Computed values

Cs5Li3Al6TiF30 in Cm
functional: hybrid DFT (HSE06)
calculated smallest direct band-gap energy Eg,dir: 6.62 eV

Pb5MnSb2O11 in Cmcm
functional: r2SCAN+U
shortest Sb–O distance: 1.96 Å
shortest Mn–O distance: 2.24 Å
shortest Pb–O distance: 2.31 Å

GaIrGe2 (1 1 0) surface in Cmcm, #63, 10.7 Å thin film
functional: DFT (LDA)
remark: doubtful: it includes the strain energy of another functional's geometry
surface energy: 1.4 J m⁻²

CaGeO3 perovskite in Pnma
functional: DFT (r2SCAN)
C44: 134 GPa
C55: 95.5 GPa
C66: 150 GPa

Bi2Se3 in C2/m, #12, at p = 3 GPa
functional: vdW-DF2
average volume per atom: 30 A^3/atom
expt.: Bi2Se3 (R-3m) at ambient pressure: volume 28.38 Å³/atom (diffraction)

P63/mmc K3Sb(0001) on F-43m BAs(111)B
functional: r2SCAN+rVV10 with HSE06 band edges
valence band offset (K3Sb relative to BAs): -0.31 eV
conduction band offset (K3Sb relative to BAs): -1.20 eV

Zr6O2N in Pnnm, #58, Fe_i center
functional: DFT (r2SCAN)
binding energy (BE) of one additional Fe atom: -2.49 eV
excess volume of the cell with one added Fe atom over the pristine cell: 13.6 Å3
Fe-induced change in net cell magnetic moment (one atom added): 0.00 μ_B

InBiTe in Pnma, #62
functional: HSE06 + spin-orbit coupling
intrinsic carrier concentration ni at T = 300 K: 7.8e+15 per cm³
intrinsic carrier concentration ni at T = 600 K: 9.7e+17 per cm³
intrinsic carrier concentration ni at T = 900 K: 6.9e+18 per cm³

AgSbTe in C2/m
functional: r2SCAN+rVV10
imaginary part of the dielectric constant due to interband transitions at 3 eV: 14
imaginary part of the dielectric constant due to interband transitions at 5 eV: 5.2

Lu3HgN in Pm-3m
functional: DFT (r2SCAN)
electronic density of states N(EF) with SO coupling: 0.11 per eV per atom

BiGaAu6Ba2 in C2/m, #12
functional: DFT (r2SCAN)
magnitude of the Ga quadrupole coupling constant: 25.7 MHz
highest Ga NQR frequency: 13.6 MHz
bismuth electric field gradient (Vzz): 59.1 ×10²¹ V/m²
electric field gradient asymmetry η at the bismuth nucleus: 0.87
magnitude of the Bi quadrupole coupling constant: 603 MHz
highest Bi NQR frequency: 94.1 MHz

Y3CuGe3 in C2/m
functional: DFT (r2SCAN)
ratio of absorption cross-section to particle volume for a small sphere suspended in water at wavelengths of 400 to 700 nm: 13 μm²/μm³
ratio of absorption cross-section to particle volume for a small sphere suspended in water at wavelengths of 700 to 1350 nm: 6.7 μm²/μm³

Nb2Se9 in P-1, #2
functional: r2SCAN+rVV10
rms vibrational amplitude of Nb in the a direction at 298 K: 0.109 Å
Nb rms displacement from equilibrium along b, ⟨u_b²⟩^(1/2), at 298 K: 0.108 Å
r.m.s. amplitude of thermal vibration of Nb along the c-axis at T = 298 K: 0.107 Å
rms vibrational amplitude of Se in the a direction at 298 K: 0.137 Å
Se rms displacement from equilibrium along b, ⟨u_b²⟩^(1/2), at 298 K: 0.136 Å
r.m.s. amplitude of thermal vibration of Se along the c-axis at T = 298 K: 0.134 Å

Ca55Al45 glass
functional: DFT (r2SCAN)
remark: a learned potential made the glass; not converged
Seebeck coefficient (300 K): 3.5 μV/K

AcRhPuO6 in P312
functional: r2SCAN+U
magnitude of the O quadrupole coupling constant: 4.20 MHz
highest O NQR frequency: 1.15 MHz

beta-TeO3
functional: r2SCAN with independent particles and HSE06's gap, where absorption reaches 1 per μm
remark: by direct transitions alone, 0.27 eV above the indirect gap
E(α = 1 μm⁻¹): 2.89 eV

ordered Al1.75In0.25O3 in Pm, #6
functional: DFT-PBEsol
E_f: -2.6 eV per atom

YPd6Sb in P4/mmm, +2.4% uniaxial strain along [001]
functional: PET-MAD-S 1.6 (machine-learned potential)
average volume per atom: 17 A^3/atom

MnMgLa2Sr2O8 in C2/m, #12
functional: r2SCAN+U
shortest Mn–O distance: 1.83 Å
shortest Mg–O distance: 1.92 Å
shortest La–O distance: 2.33 Å
shortest Sr–O distance: 2.51 Å

TaV2MoO6 in R3
functional: hybrid DFT (HSE06)
highest V on-site moment magnitude within atom-centered spheres: 2.10 μ_B
highest Mo on-site moment magnitude within atom-centered spheres: 1.59 μ_B

K2Cd2OSe2 in C2/m
functional: r2SCAN+rVV10
potassium electric field gradient (Vzz): 1.81 ×10²¹ V/m²
electric field gradient asymmetry η at the potassium nucleus: 0.74
magnitude of the K quadrupole coupling constant: 2.64 MHz
highest K NQR frequency: 1.44 MHz
cadmium electric field gradient (Vzz): -9.86 ×10²¹ V/m²
electric field gradient asymmetry η at the cadmium nucleus: 0.55

amorphous 40.8Nb2O5-59.2SiO2 (mol%)
functional: r2SCAN+rVV10
remark: a learned potential made the glass; the cells have voids
cv (harmonic, 100 K): 0.218 kJ/(kg K)
cv (harmonic, 150 K): 0.330 kJ/(kg K)
cv (harmonic, 200 K): 0.419 kJ/(kg K)
cv (harmonic, 250 K): 0.489 kJ/(kg K)
cv (harmonic, 300 K): 0.545 kJ/(kg K)
cv (harmonic, 400 K): 0.623 kJ/(kg K)

tetragonal CsAuI3 perovskite in I4/mmm
functional: PBE0
calculated smallest direct band-gap energy Eg,dir: 2.04 eV
expt.: band gap 1.31 eV

langasite-type Ba3Zn3TeO14P2
functional: DFT (r2SCAN)
pressure derivative of the band gap: 45.1 meV/GPa
calculated hydrostatic deformation potential of the gap (dE_g/dlnV): -3.85 eV
calculated volume deformation potential of the minimum direct band gap: -4.08 eV
bulk modulus (K): 85.3 GPa